PET-MAD-S 1.6 (machine-learned potential) gives ZnLa2 in No. 63 (remark: doubtful: it relaxed to a cell whose proportions differ from the given one's by over 8%; without LO-TO splitting) a highest zone-center phonon frequency of 126 cm-1.
SOGGA predicts that ordered BeS0.5Se0.5 in No. 115 (under 4.5 GPa) (remark: without LO-TO splitting) has a highest zone-center phonon frequency of 666 cm-1.
DFT (PBEsol) gives ZnCo2In in No. 123 (remark: without LO-TO splitting) a highest zone-center phonon frequency of 281 cm-1.
r2SCAN meta-GGA predicts that LaCoPoO6 in P312 (remark: without LO-TO splitting) has a highest zone-center phonon frequency of 658 cm-1.
r2SCANh gives Zn4Ta2O9 in No. 165 (remark: without LO-TO splitting) a highest zone-center phonon frequency of 831 cm-1.
r2SCAN meta-GGA predicts that YZr2N3 in No. 164 (remark: without LO-TO splitting) has a highest zone-center phonon frequency of 484 cm-1.
DFT (PBEsol) predicts that ordered Mg0.2Cd0.2Zn0.6Te in No. 160 (remark: without LO-TO splitting) has a highest zone-center phonon frequency of 280 cm-1.
HSE06 hybrid DFT predicts that RbTl2TaO4 in No. 8 (remark: without LO-TO splitting) has a highest zone-center phonon frequency of 861 cm-1.
rVV10 predicts that C8H28F6N2O4V2 in No. 2 (under 1 GPa) (remark: without LO-TO splitting) has a highest zone-center phonon frequency of 3197 cm-1.
r2SCAN meta-GGA gives tantalum phosphide in No. 109 (remark: without LO-TO splitting) a highest zone-center phonon frequency of 412 cm-1. As measured, TaP (I41md) has a highest zone-centre phonon of 410.9 cm⁻¹ (non-centrosymmetric body-centred tetragonal (NbAs type), single crystal, 300 K, polarized micro-Raman).
r2SCAN+rVV10 gives Hg3TeS2 in No. 9 (remark: without LO-TO splitting) a highest zone-center phonon frequency of 271 cm-1.
r2SCAN+rVV10 gives La4N2Te3 in No. 62 (remark: without LO-TO splitting) a highest zone-center phonon frequency of 552 cm-1.
r2SCAN meta-GGA predicts that Sr6ZrO8 in No. 225 (remark: without LO-TO splitting) has a highest zone-center phonon frequency of 571 cm-1.
r2SCAN meta-GGA gives CsLaSe2O8 in P-3m1 (on the lattice of CsLaS2O8) (remark: without LO-TO splitting) a highest zone-center phonon frequency of 988 cm-1.
r2SCAN meta-GGA gives Ba3Al4O9 in P-1 (remark: without LO-TO splitting) a highest zone-center phonon frequency of 869 cm-1.
HISS gives TiAgAl in P63/mmc (remark: without LO-TO splitting) a highest zone-center phonon frequency of 312 cm-1.
r2SCAN meta-GGA gives Rb2Sc2F4Br3Cl in I4mm (-4.5% biaxial strain in the (001) plane) (remark: without LO-TO splitting) a highest zone-center phonon frequency of 712 cm-1.
HSE06 hybrid DFT predicts that MgYCu4 in No. 216 (remark: without LO-TO splitting) has a highest zone-center phonon frequency of 242 cm-1.
DFT-LDA predicts that rhombohedral arsenic tritelluride (uniaxial strain ∥ [0001]: -4.5%) (remark: without LO-TO splitting) has a highest zone-center phonon frequency of 184 cm-1. When unstrained As2Te3 (R-3m) is measured, the highest zone-centre phonon is 198.3 cm⁻¹ (powder, 295 K, Raman scattering).
r2SCAN meta-GGA gives ordered SbP0.5As1.5Al in No. 160 (remark: without LO-TO splitting) a highest zone-center phonon frequency of 384 cm-1.
r2SCAN+U predicts that NiMnIn2O6 in P21/c (remark: without LO-TO splitting) has a highest zone-center phonon frequency of 643 cm-1.
r2SCAN meta-GGA predicts that bismuth oxysulfide in No. 164 (remark: without LO-TO splitting) has a highest zone-center phonon frequency of 388 cm-1.
r2SCAN meta-GGA gives sodium metaaluminate in No. 122 (remark: without LO-TO splitting) a highest zone-center phonon frequency of 812 cm-1.
DFT-LDA gives Sn2Pb2S2TeSe in Pm (remark: without LO-TO splitting) a highest zone-center phonon frequency of 252 cm-1.
B3LYP predicts that rock-salt nickel(II) oxide (remark: without LO-TO splitting) has a highest zone-center phonon frequency of 348 cm-1. When it is measured, the highest zone-centre phonon is 399 cm⁻¹ (at room temperature, by infrared reflectivity, on a single crystal).
MACE-MPA-0 (machine-learned potential) gives ZrAuGe2 in No. 129 (remark: without LO-TO splitting) a highest zone-center phonon frequency of 206 cm-1.
r2SCAN meta-GGA gives aluminium titanate in No. 36 (remark: without LO-TO splitting) a highest zone-center phonon frequency of 847 cm-1.
PET-OMAD-S (machine-learned potential) gives Li2GeSe3 in No. 9 (remark: without LO-TO splitting) a highest zone-center phonon frequency of 381 cm-1.
DFT (PBEsol) gives ordered Mg0.75Cd0.25O in No. 187 (remark: without LO-TO splitting) a highest zone-center phonon frequency of 576 cm-1.
r2SCAN meta-GGA predicts that PtSi3P2 in No. 1 (remark: without LO-TO splitting) has a highest zone-center phonon frequency of 517 cm-1.
r2SCAN meta-GGA predicts that ZnBe2N2 in R-3m (remark: without LO-TO splitting) has a highest zone-center phonon frequency of 856 cm-1.
r2SCAN meta-GGA predicts that Be2Zn2S3Te in Amm2 (at 4 GPa) (remark: without LO-TO splitting) has a highest zone-center phonon frequency of 581 cm-1.